First-principles data

r2SCAN0 gives rutile SnO2 (space group P42/mnm) (on the r2SCAN structure) a computed least direct gap of 4.03 eV. As measured, it has a band gap of 3.8 eV (rutile, powder, UV-vis-NIR diffuse reflectance).

HSE06 predicts that ZrInCoSe3 (space group Cmcm) has a computed least direct gap of 0.83 eV.

r2SCAN+rVV10 predicts that MgAs2S4 (space group C2/m) has a computed least direct gap of 0.68 eV.

r²SCAN predicts that LiPr(SO4)2 (space group P21/c) (remark: 4f levels left out) has a computed least direct gap of 6.02 eV.

HSE06 predicts that BiAgTe2 (space group R-3m) has a computed least direct gap of 1.38 eV, a computed band gap with spin-orbit coupling of 0.14 eV and a computed least direct gap with spin-orbit coupling of 0.51 eV. In the lab, BiAgTe2 (rocksalt (B1), Fm-3m) shows a band gap of 0.3 eV.

HSE06 gives C12H8CuN5S2 (space group P-1) a computed least direct gap of 3.25 eV and a computed band gap with spin-orbit coupling of 3.24 eV.

r²SCAN gives beta-Si3N4 (space group P63/m) a computed least direct gap of 5.20 eV. Experimentally, Si3N4 (c (cubic), Fd-3m) has a band gap of 4.8 eV.

HSE06 predicts that TcLiO4 (space group Cmcm) has a computed least direct gap of 4.47 eV.

HSE06 gives Li3Dy2ErSe6 (space group C2/m) (remark: 4f levels left out) a computed least direct gap of 2.97 eV.

HSE06 gives TaNpNaO6 (space group P-31c) a computed least direct gap of 3.78 eV.

HSE06 predicts that Fr2MnTiS4 (space group Fddd) has a computed least direct gap of 2.82 eV and a computed band gap with spin-orbit coupling of 2.31 eV.

HSE06 gives MoTaS4 (space group Pm) a computed least direct gap of 0.74 eV.

HSE06 predicts that Ca5As4P4 (space group C2/m) has a computed least direct gap of 1.72 eV and a computed band gap with spin-orbit coupling of 1.67 eV.

GW (G0W0 from r2SCAN) predicts that V2YK3O8 (space group P-3m1) has a computed least direct gap of 6.15 eV, a quasiparticle weight at valence top of 0.75, a quasiparticle weight at conduction bottom of 0.77, a computed band gap with spin-orbit coupling of 6.02 eV and a computed least direct gap with spin-orbit coupling of 6.13 eV.

HSE06 gives Cs6H5I (space group C2/m) a computed least direct gap of 3.93 eV, a computed band gap with spin-orbit coupling of 3.90 eV and a computed least direct gap with spin-orbit coupling of 3.92 eV.

HSE06 predicts that Rb3CdMn2Cl9 (space group P-3m1) has a computed least direct gap of 4.21 eV.